Calculated properties

According to DFT-PBEsol, W2TiSiC4 in No. 156 has a B_0 of 219 GPa.
According to DFT-PBEsol, Ta2Nb7 in No. 12 has a B_0 of 188 GPa.
At the DFT-r2SCAN level, Ag2MnGaS4 in No. 82 shows a B_0 of 65 GPa.
According to r2SCAN+rVV10, RhTeBr in Pmmn has a B_0 of 39 GPa.
According to DFT-r2SCAN, Y9Sb7O24 in No. 146 has a B_0 of 68 GPa.
At the r2SCAN+U level, Cu3Cr2O8 in No. 2 shows a B_0 of 82 GPa.
At the r2SCAN+U level, Ag3FeV2O8 in C2/c shows a B_0 of 94 GPa.
At the DFT-r2SCAN level, Pd5AgSe in No. 123 shows a B_0 of 147 GPa.
At the r2SCAN+D4 level, YCl2 in P63/mmc shows a B_0 of 24 GPa.
At the DFT-r2SCAN level, Zr2AlAs in No. 38 shows a B_0 of 128 GPa.
At the DFT-r2SCAN level, calcium scandium oxide (CaSc2O4) in No. 227 shows a B_0 of 145 GPa.
According to DFT-r2SCAN, CuBeGaSe3 in No. 20 has a B_0 of 73 GPa.
At the DFT-r2SCAN level, Sr2YZn6 in No. 191 shows a B_0 of 48 GPa.
According to DFT-r2SCAN, La2Pt3Si in No. 25 has a B_0 of 110 GPa.
At the r2SCAN+rVV10 level, YSiTe3 in No. 2 shows a B_0 of 20 GPa.
According to DFT-r2SCAN, Zr6CuO in No. 2 has a B_0 of 115 GPa.
According to DFT-r2SCAN, molybdenum mononitride (MoN) in No. 194 has a B_0 of 372 GPa. Measurements on MoN (P63mc) find a bulk modulus of 345 GPa (powder, synchrotron X-ray diffraction in a diamond anvil cell).
At the DFT-r2SCAN level, Sr3Zn2Al4 in No. 12 shows a B_0 of 42 GPa.
At the rVV10 level, ZrGeS2Se2 in No. 164 shows a B_0 of 36 GPa.
According to DFT-r2SCAN, orthorhombic Nd2TiO5 has a B_0 of 137 GPa.
At the DFT-r2SCAN level, YPdSn in Pnma shows a B_0 of 100 GPa.
At the DFT-r2SCAN level, Ho2Cu2In in P4/mbm shows a B_0 of 81 GPa.
According to DFT-r2SCAN, Ta2TeS2 in No. 11 has a B_0 of 76 GPa.
According to r2SCAN+rVV10, BaCdBi2 in No. 139 has a B_0 of 37 GPa.